Simulation summary

compound & space group & theory & calculated energy gap [eV] & experiment \\
\hline
TiSi$_{2}$ (titanium disilicide) & #62 & PBE & 0.00 & TiSi2 (Fddd): band gap = 0 eV (a metal, no gap) \\